{"compound": "Cd3HgS4", "space_group": "P-43m", "method": "PBEsol", "B_0 [GPa]": 61}
{"compound": "Li2SnF6", "space_group": "P-31m", "system": "(10-10) surface, 8.7 Å film", "method": "HSE06", "computed E_g [eV]": 7.90}
{"compound": "HfIrSi", "space_group": "P-62m", "system": "compare: structure", "method": "PBEsol", "PBEsol equilibrium volume [Å3/atom]": 15.44, "E_f (PBEsol) [eV/atom]": -1.100}
{"compound": "Au₈OPt₈Zr₈", "space_group": "Pm", "system": "spin-unpolarized", "method": "r2SCAN", "density [g/cm3]": 14.48, "cohesive energy of the solid [eV/atom]": 5.79, "N(E_F) [per eV per atom]": 0.331}
{"compound": "InGaAlAs3", "space_group": "P3m1", "method": "RPBE", "computed occupied-unoccupied gap [eV]": 0.063}
{"compound": "BaPdPt₃Rh", "space_group": "P6̄m2", "method": "r2SCAN, for the best-conducting or the mean polarisation", "remark": "above a zero of ε1 at 7.38 eV that is too damped to count", "lowest plasmon excitation energy (polarization-averaged or polarized along the best-conducting direction) [eV]": 22.73}
{"compound": "HfMg2B6", "space_group": "R-3m", "method": "PBEsol", "cell volume per atom [Å3/atom]": 9.6}
{"compound": "D022 Al₃V", "system": "(100) surface, 7.5 Å thin film", "method": "WC", "computed E_g [eV]": 0.00}
{"compound": "HfN₂Ni", "space_group": "I4₁/amd", "method": "r2SCAN", "maximum local magnetic moment [μ_B]": 1.42, "volume magnetization μ_0M [T]": 0.00, "magnetic energy difference ΔE = E_other − E_FM (lowest-energy other order) [meV per magnetic atom]": -223}
{"compound": "fluorite-type CoSi2", "space_group": "Fm-3m", "method": "PBEsol", "lowest zone-center optical phonon frequency (negative if imaginary) [cm^-1]": 340.1, "EPC constant λ": 0.377, "electronic mean free path at T = 300 K [nm]": 10.82}
{"compound": "Co₂CsO₆", "space_group": "Fd3̄m", "method": "r2SCAN", "density [g/cm3]": 5.20, "formation energy with respect to competing phases [meV/atom]": 276, "cohesive energy of the solid [eV/atom]": 3.87, "N(E_F) [per eV per atom]": 0.56}
{"compound": "I₄Na₂Sn", "space_group": "C2/m", "system": "gap: HSE06, wavelength: 589, thickness: 500", "method": "an independent-particle absorption spectrum (r2SCAN, shifted to HSE06's gap)", "computed optical absorption edge minus bandgap [eV]": 0.04, "refractive index at a wavelength of 589 nm": 2.51, "refractive-index anisotropy at 589 nm": 0.688}
{"compound": "AlEuF₅", "space_group": "C2/c", "method": "r2SCAN", "remark": "the magnetic order is undecided", "net magnetization [μ_B/atom]": 1.00}
{"compound": "Be₅Ti", "space_group": "P6/mmm", "method": "linear response in PBEsol", "total EPC strength": 0.34}
{"compound": "MgTiPt2", "space_group": "Fm-3m", "system": "wavelength: 633, thickness: 10", "method": "PBEsol, from the optical spectrum", "intraband plasma frequency [eV]": 5.35}
{"compound": "hexagonal GeO₂", "method": "PBE", "total (electronic + ionic) dielectric constant": 6.3, "experimental value": "GeO2 (P42/mnm): static permittivity = 14.5 (single crystal, in the basal plane, infrared reflectance)"}
{"compound": "As₂Ba₂Mg₃Te₂", "space_group": "P2/m", "method": "DD-r2SCANH with spin-orbit coupling", "DD-r2SCANH minimum direct gap minus fundamental gap [eV]": 0.00}
{"compound": "O₆PaTiU", "space_group": "Pc", "method": "r2SCAN", "formation energy from the elements [eV/atom]": -3.61}
{"compound": "La3CdHg2", "space_group": "P-3m1", "method": "PBEsol", "density of states within about 0.4 eV of the Fermi energy [states/eV per atom]": 1.094, "ΔH_mix relative to LaCd (Pm3̄m) and LaHg (Pm3̄m) [meV/atom]": 1.249}
{"compound": "CsLaS₆", "space_group": "P4/nbm", "method": "r2SCAN", "computed smallest direct band-gap energy E_g,dir [eV]": 1.68}
{"compound": "K3ScCl6", "space_group": "P21/c", "method": "HSE06", "computed smallest direct band-gap energy E_g,dir [eV]": 5.55}
{"compound": "BO₄P", "space_group": "Cc", "method": "HSE06", "computed smallest direct band-gap energy E_g,dir [eV]": 9.16, "density [g/cm3]": 2.68, "formation energy with respect to competing phases [meV/atom]": 8, "experimental value": "BO4P (tetragonal, I-4): density = 2.804 g/cm³ (X-ray density, grown by chemical transport)"}
{"compound": "P₄Tc", "space_group": "Pbca", "method": "HSE06", "computed E_g [eV]": 1.61}
{"compound": "S₂Te₂VW", "system": "isolated sheet, strained +3% along both in-plane axes", "method": "PET-OMat-S (machine-learned potential)", "strain energy [meV/atom]": 21.59, "average in-plane stress (tensile positive) [N/m]": 3.286}
{"compound": "CHfNZr", "space_group": "R3m", "method": "PBE", "a-axis length [Å]": 3.270, "c-axis lattice parameter [Å]": 16.05}
{"compound": "AuCsSb", "space_group": "Cmcm", "method": "HSEsol", "formation energy from the elements [eV/atom]": -0.43}
{"compound": "AgTe", "space_group": "Pbca", "method": "PBE", "formation energy from the elements [eV/atom]": -0.04}
{"compound": "HoFeO3", "space_group": "Pnma", "method": "r2SCAN", "density [g/cm3]": 8.07, "formation energy with respect to competing phases [meV/atom]": -4, "experimental value": "density = 7.96 g/cm³ (orthorhombic perovskite)"}
{"compound": "Lu2S3", "space_group": "R-3c", "method": "HSE06", "computed smallest direct band-gap energy E_g,dir [eV]": 3.89, "density [g/cm3]": 6.19, "formation energy with respect to competing phases [meV/atom]": 15, "experimental value": "density = 6.26 g/cm³ (rhombohedral, 298 K)"}
{"compound": "RbAuF4", "space_group": "I4/mcm", "method": "r2SCAN", "formation energy from the elements [eV/atom]": -1.95}
{"compound": "As₂CaCd₂", "space_group": "P3̄m1", "method": "PET-OMAD-S (machine-learned potential)", "arithmetic mean of the Voigt and Reuss shear moduli [GPa]": 29.61, "modulus of elasticity (Hill average) [GPa]": 75.05, "C11 [GPa]": 107.3, "C12 [GPa]": 41.61, "C13 [GPa]": 29.77, "C33 [GPa]": 76.85}
{"compound": "C₆K₂PdSb₂", "space_group": "P3̄m1", "method": "r2SCAN", "r2SCAN square-wire resistivity ρ (w = 8 nm, T = 300 K) [uOhm cm]": 27.8}